Simulation summary

## CuPtRhS4 (space group Imma)
HSE06 hybrid DFT results
calculated band gap: 1.28 eV

## Ag1 Cl4 Li3 (space group Pmn2_1)
HSE06 hybrid DFT results
calculated band gap: 5.20 eV

## Ag3 Rb1 S2 (space group C2/m)
HSE06 hybrid DFT results
calculated band gap: 1.15 eV

## Au1 Ba6 O2 (space group C2/c)
HSE06 hybrid DFT results
calculated band gap: 0.00 eV

## Ti2GeC MAX phase (space group P6_3/mmc)
HSE06 hybrid DFT results
calculated band gap: 0.00 eV
lab value: band gap 0 eV (a metal, no gap)

## CuAl(SO4)2Cl·14H2O (space group P-1)
r²SCAN+U+rVV10 results
calculated band gap: 3.10 eV

## Ni4 O8 Sr1 (space group R-3m)
GW (G₀W₀@HSE06) results
calculated band gap: 2.17 eV

## Al1 As2 Ga2 P1 (space group Imm2)
HSE06@PBE results
calculated band gap: 1.96 eV